{"formula": "YCu2Sn", "sg": "P6_3/mmc, #194", "xc": "r²SCAN", "theoretical band-gap energy [eV]": 0.00}
{"formula": "HfTa3CN3", "sg": "Pm-3m, #221", "case": "on the lattice of HfZr3CN3", "xc": "HSEsol", "theoretical band-gap energy [eV]": 0.00}
{"formula": "BaSiTeO6", "sg": "P312, #149", "xc": "HSE06", "theoretical band-gap energy [eV]": 5.29}
{"formula": "RbCuMoBr6", "sg": "C2, #5", "xc": "HSE06", "theoretical band-gap energy [eV]": 1.49}
{"formula": "AcMnTeO6", "sg": "Cc, #9", "xc": "HSE06", "theoretical band-gap energy [eV]": 2.88}
{"formula": "HfMo3N2", "sg": "P4mm, #99", "xc": "rSCAN", "theoretical band-gap energy [eV]": 0.00}
{"formula": "NaTlCl2", "sg": "R-3m, #166", "xc": "HSE06", "theoretical band-gap energy [eV]": 3.82}
{"formula": "Ga2BN2P", "sg": "Imm2, #44", "xc": "LDA", "theoretical band-gap energy [eV]": 1.30}
{"formula": "AgCrF4", "sg": "P2_1/c, #14", "xc": "HSE06", "theoretical band-gap energy [eV]": 4.07}
{"formula": "B4PAs2Sb", "sg": "Pmm2, #25", "case": "+0.5% biaxial strain in the (100) plane", "xc": "HSE06", "theoretical band-gap energy [eV]": 1.28}
{"formula": "rutile GeO2", "sg": "P4_2/mnm, #136", "case": "start: r²SCAN", "xc": "GW (G0W0 from r2SCAN)", "theoretical band-gap energy [eV]": 4.50, "experiment": "band gap 4.68 eV (rutile)"}
{"formula": "Mg2YSbO6", "sg": "R3, #146", "case": "+2.4% shear strain between [0001] and [1-100]", "xc": "HSE06", "theoretical band-gap energy [eV]": 5.34}
{"formula": "Ag3CuS2", "sg": "I4_1/amd, #141", "xc": "r2SCAN0", "theoretical band-gap energy [eV]": 1.92, "experiment": "optical gap 1.05 eV (at room temperature, by diffuse reflectance, on a powder)"}
{"formula": "TiNbSi", "sg": "P-62m", "case": "(10-10) surface, 11.7 Å film", "xc": "r²SCAN", "theoretical band-gap energy [eV]": 0.00}
{"formula": "Cs2NaIrH6", "sg": "P-3m1, #164", "xc": "HSE06", "theoretical band-gap energy [eV]": 3.88}
{"formula": "BaMg2Cl6", "sg": "P-31m, #162", "xc": "r²SCAN", "theoretical band-gap energy [eV]": 6.24}
{"formula": "LiNbO3-type ZnSnO3", "sg": "R3c, #161", "xc": "G0W0 with spin-orbit coupling", "theoretical band-gap energy [eV]": 3.56, "experiment": "band gap 3.4 eV"}
{"formula": "Cu2ZnGeS4", "sg": "P-42m", "xc": "HSE06", "theoretical band-gap energy [eV]": 1.04, "experiment": "Cu2ZnGeS4 (phase not stated): band gap 2.0 eV (direct)"}
{"formula": "Mo2RuPd", "sg": "I4/mmm, #139", "xc": "r²SCAN", "theoretical band-gap energy [eV]": 0.00}
{"formula": "CaY2HfSe6", "sg": "Cmcm, #63", "xc": "r²SCAN", "theoretical band-gap energy [eV]": 1.68}
{"formula": "Ti2IrCu5", "sg": "C222, #21", "xc": "HISS+SOC", "theoretical band-gap energy [eV]": 0.00}
{"formula": "SrRh2Se6", "sg": "P-31m, #162", "xc": "HSE06", "theoretical band-gap energy [eV]": 0.00}
{"formula": "MnCoGe", "sg": "P63/mmc", "case": "-0.75% uniaxial strain along [11-20]", "xc": "HSE06", "theoretical band-gap energy [eV]": 0.00}
{"formula": "(100) Sc2CoSi2 surface", "sg": "P4/mbm, #127", "case": "9.1 Å film", "xc": "r2SCAN+rVV10", "theoretical band-gap energy [eV]": 0.00}